{"compound": "C4H7I2NS2", "space_group": "Cc", "method": "DFT (PBEsol)", "V/N [Å3/atom]": 15.4, "experimental value": "volume = 15.58 Å³/atom (293 K, diffraction)"}
{"compound": "Ti2AlC MAX phase", "method": "revPBE", "V/N [Å3/atom]": 14.2}
{"compound": "TlAgMnSnI6", "space_group": "R3", "method": "DFT (PBEsol)", "V/N [Å3/atom]": 35.7}
{"compound": "SnTe", "space_group": "Pm-3m", "method": "HSEsol", "V/N [Å3/atom]": 27.4, "experimental value": "SnTe (Fm-3m): volume = 31.55 Å³/atom (diffraction)"}
{"compound": "W2B (ditungsten boride)", "space_group": "I4/mcm", "system": "+3% uniaxial strain along [100]", "method": "r2SCAN+SOC", "V/N [Å3/atom]": 12.4, "experimental value": "unstrained W2B (I4/mcm): volume = 12.26 Å³/atom (diffraction)"}
{"compound": "La2As", "space_group": "I4/mmm", "method": "r2SCAN+rVV10", "V/N [Å3/atom]": 28.5}
{"compound": "Cr6S", "space_group": "P-31m", "method": "DFT (r2SCAN)", "V/N [Å3/atom]": 12.2}
{"compound": "Pt4CuAl3", "space_group": "P2/m", "method": "hybrid DFT (HSE06)", "V/N [Å3/atom]": 14.1}
{"compound": "ScSn2TaO6", "space_group": "Amm2", "method": "DFT (r2SCAN)", "V/N [Å3/atom]": 13.8}
{"compound": "GaSc3N4", "space_group": "Imm2", "method": "DFT (r2SCAN)", "V/N [Å3/atom]": 12.9}
{"compound": "KNaSr2Cl6", "space_group": "R3", "system": "-0.8% biaxial strain in the (10-10) plane", "method": "DFT (PBEsol)", "V/N [Å3/atom]": 30.2}
{"compound": "LaMnC2", "space_group": "Cc", "method": "DFT (r2SCAN)", "V/N [Å3/atom]": 14.5}